Calculated properties

When Cd1 O6 Sb2 (P-31m) is calculated with DFT (r2SCAN), the volume is 13 Å³ per atom.
When ZrV5W2 (I4/mmm) is calculated with hybrid DFT (HSE06), the volume is 15 Å³ per atom.
When Sn4SiGe3 (R3m) (+1.5% uniaxial strain along [0001]) is calculated with DFT (PBEsol), the volume is 28 Å³ per atom.
When Zn7S3Te4 (R3m) is calculated with SevenNet-0 (machine-learned potential), the volume is 25 Å³ per atom.
When In1 Ti1 (P4/mmm) is calculated with optB88-vdW, the volume is 19 Å³ per atom.
When Pd1 Rh5 V6 (Pm) is calculated with DFT (r2SCAN), the volume is 14 Å³ per atom.
We ran DFT (r2SCAN) on As1 Cs1 H2 O3 S1 (Cm) and found that its volume is 18 Å³ per atom.
We ran DFT (r2SCAN) on CaRh6Si4 (P-6m2) and found that its volume is 14 Å³ per atom.
When Bi1 Hf2 Ir1 Pt2 Sb1 Sc1 Sn1 (Imm2) is calculated with DFT (r2SCAN), the volume is 22 Å³ per atom.
We ran DFT (r2SCAN) on In3 Pd2 Y3 (P-62m) ((0001) in-plane biaxial strain of -1.6%) and found that its volume is 23 Å³ per atom.
When Mo2RhPt (Pmmm) is calculated with DFT (PBEsol), the volume is 15 Å³ per atom.
When Cu3 F1 S1 (P2_12_12_1) is calculated with r²SCAN+rVV10, the volume is 13 Å³ per atom.
We ran r²SCAN+D3(BJ) on As1 Ga6 N5 (P31m) and found that its volume is 13 Å³ per atom.
When Mn1 Ni3 S4 (P-43m) ((110) in-plane biaxial strain of -1.5%) is calculated with PET-OMat-S (machine-learned potential), the volume is 17 Å³ per atom.
We ran DFT (r2SCAN) on AuGaAl (P42/mmc) and found that its volume is 18 Å³ per atom.
When MnO2 (Pnnm) is calculated with DFT (PBEsol), the volume is 9 Å³ per atom. Experiment gives MnO2 (P42/mnm) a volume of 9.26 Å³/atom (diffraction).
We ran PET-MAD-S 1.6 (machine-learned potential) on Ga3 In2 P4 Sb1 (R3m) (uniaxially strained by -4.5% along [11-20]) and found that its volume is 24 Å³ per atom.
We ran DFT (r2SCAN) on Al1 Cu2 In1 Rh2 Zr2 (P-4m2) and found that its volume is 16 Å³ per atom.
When Br2 Pd1 Po1 (P2_1/m) is calculated with r²SCAN+rVV10, the volume is 27 Å³ per atom.
When alpha-stannous sulfide (Pnma) (uniaxially strained by +1% along [001]) is calculated with optPBE-vdW, the volume is 26 Å³ per atom. Experiment gives unstrained SnS (Pnma) a volume of 24.31 Å³/atom (diffraction).
When Al4 C7 Hf4 Na1 (P-3m1) is calculated with DFT (r2SCAN), the volume is 12 Å³ per atom.
We ran r²SCAN+U on NaNi2CoO6 (C2/m) and found that its volume is 11 Å³ per atom.
When Ag1 Cl4 Rb2 Tl1 (Cmcm) is calculated with r²SCAN+rVV10, the volume is 32 Å³ per atom.
When Cu1 Li5 O4 (C2/m) is calculated with MACE-MPA-0 (machine-learned potential), the volume is 10 Å³ per atom.
When Al5 Mn1 Rh4 (P4/mmm) is calculated with DFT (r2SCAN), the volume is 13 Å³ per atom.
We ran DFT (r2SCAN) on Li2ZnBe3B2O8 (P-4) and found that its volume is 8 Å³ per atom.
When Ge2 Mn1 Zr1 (Pbam) is calculated with DFT (r2SCAN), the volume is 16 Å³ per atom.
We ran r²SCAN+rVV10 on Ga2 N4 Ti1 Zn1 (I-42m) and found that its volume is 12 Å³ per atom.
When Co3 O16 Te2 Ti3 (Cm) is calculated with r²SCAN+U, the volume is 12 Å³ per atom.
When Au1 Cu1 (I4_1/amd) is calculated with DFT (r2SCAN), the volume is 15 Å³ per atom. Experiment gives Au1 Cu1 (P4/mmm) a volume of 14.39 Å³/atom (diffraction).
We ran DFT (r2SCAN) on Ho1 Ir1 Si1 (Pnma) and found that its volume is 18 Å³ per atom. Measurements on it find a volume of 17.55 Å³/atom (diffraction).
When La2 P1 (I4/mmm) ((001) in-plane biaxial strain of -1.5%) is calculated with SevenNet-0 (machine-learned potential), the volume is 27 Å³ per atom.